Calculated properties

1. Mg2Cd3STe4 (R3m): hybrid DFT (HSE06) calculated energy gap 1.76 eV
2. LiSr3Zr4(AsO4)8 (P1): r2SCANh calculated energy gap 1.82 eV
3. AgRuO4 (P-1): DFT (r2SCAN) calculated energy gap 0.38 eV
4. HfVCSi (Pmn21), constrained to the HfTiCSi lattice: HSE12s calculated energy gap 0.00 eV
5. MoCo2Zn (P4/mmm): DFT (r2SCAN) calculated energy gap 0.00 eV
6. BaNbSbO6 (P312): hybrid DFT (HSE06) calculated energy gap 4.08 eV
7. hexagonal-diamond Ge: hybrid DFT (HSE06) calculated energy gap 0.41 eV
8. Ba3As2S8 (P-3m1), -0.75% (0001) biaxial strain: BLYP calculated energy gap 1.13 eV
9. Mg2Ag6Sn (C2/m): DFT (r2SCAN) calculated energy gap 0.00 eV
10. C22H30MnN12O8 (P-1): r2SCAN+rVV10 calculated energy gap 1.84 eV
11. Ba2Sc2P2C (I4/mmm): HISS calculated energy gap 0.00 eV
12. ZrB (Pnma): MS-B86bl calculated energy gap 0.00 eV; vs expt.: ZrB (cubic, Fm-3m): band gap 0 eV (a metal, no gap)
13. A15 Nb3Si (Pm-3n), +1.6% strain applied along the [001] axis: hybrid DFT (HSE06) calculated energy gap 0.00 eV; vs expt.: unstrained Nb3Si (A15, Pm-3n): band gap 0 eV (a metal, no gap)
14. TbErCF2 (P3m1): hybrid DFT (HSE06) (remark: 4f levels left out) calculated energy gap 1.91 eV
15. SiSe (Pnma): hybrid DFT (HSE06) calculated energy gap 0.48 eV
16. VPt7 (I4/mmm), (100) surface, 9.7 Å thick film: hybrid DFT (HSE06) calculated energy gap 0.00 eV
17. TaNbRu (I4mm): PBEsol+DMFT calculated energy gap 0.00 eV
18. BaSr2ZnSi2O8 (P-3m1), -0.75% (11-20) biaxial strain: DFT (r2SCAN) calculated energy gap 5.37 eV
19. LiScVO4 (Imma): r2SCAN+U calculated energy gap 1.09 eV
20. FeAuSb4 (P2/m): PBEsol+DMFT calculated energy gap 0.00 eV
21. K2CoS2 (Ibam): hybrid DFT (HSE06) calculated energy gap 3.70 eV
22. ZrW2O8 (P-1): G0W0 with spin-orbit coupling calculated energy gap 3.23 eV; vs expt.: ZrW2O8 (P213): band gap 4.0 eV
23. Li3YBr4Cl2 (C2): r2SCAN+rVV10 calculated energy gap 4.55 eV
24. Cs2PuBrCl5 (Cm): DFT (r2SCAN) calculated energy gap 0.79 eV